DFT results

Crystal & Space group & Case & Theory & Remark & Theoretical bandgap energy [eV] & experimental value \\
\hline
Ac$_4$N$_2$Se$_2$O & Cm, No. 8 & - & r2SCAN & - & 1.8 & - \\
Ni$_3$PtCo$_2$ & P3m1, No. 156 & -1.2% biaxial strain in the (0001) plane & PBEsol+SOC & - & 0.0 & - \\
Ga$_8$As$_7$N & F$\bar{4}$3m, No. 216 & - & HSE06 & - & 0.0 & - \\
PdNi2AgSn2 & Cmmm & +0.8% biaxial strain in the (100) plane & HSE06 & - & 0.0 & - \\
magnesium sulfide (MgS) & P6$_3$mc, No. 186 & started as P63mc & vdW-DF3-opt2 & - & 3.3 & - \\
Be$_2$Sr$_3$O$_5$ & P2$_1$/c, No. 14 & - & HSE06 & - & 5.5 & - \\
K$_2$Ni(H$_2$P$_2$O$_7$)$_2$·2H$_2$O & P$\bar{1}$, No. 2 & - & r2SCAN+U & - & 5.1 & - \\
Mn$_2$NiS$_4$ & Fd$\bar{3}$m, No. 227 & - & r2SCAN & - & 0.0 & - \\
ordered KLiSe$_{0.5}$Te$_{0.5}$ & P4mm, No. 99 & +2.4% uniaxial strain along [110], other dimensions held & r2SCAN+D3(BJ) & - & 3.0 & - \\
plutonium dioxide (PuO$_2$) & I4$_1$/amd, No. 141 & - & r2SCAN & doubtful: so small a gap may close between the k-points & 0.0 & PuO2 (Fm-3m): band gap 2.8 eV (film, 295 K, optical absorption) \\
NiCa$_2$N$_2$ & I4/mmm, No. 139 & - & HSE06 & - & 2.4 & - \\
Cs$_2$HBr & R3m, No. 160 & - & HSE06 & - & 4.0 & - \\
GaAgGeSe$_4$ & I$\bar{4}$, No. 82 & on the lattice of AgGaSiSe4 & r2SCAN+D3(BJ) & - & 1.7 & unstrained GaAgGeSe4 (tetragonal): band gap 2.27 eV \\
Ag4MgF7 & C2/m & - & r2SCAN & - & 0.0 & - \\
InTi$_2$Hf$_3$ & Cmmm, No. 65 & - & PBEsol+SOC & - & 0.0 & - \\
Cu$_3$Cr$_4$Sc$_2$C$_3$ & C2/c, No. 15 & - & r2SCAN & - & 0.0 & - \\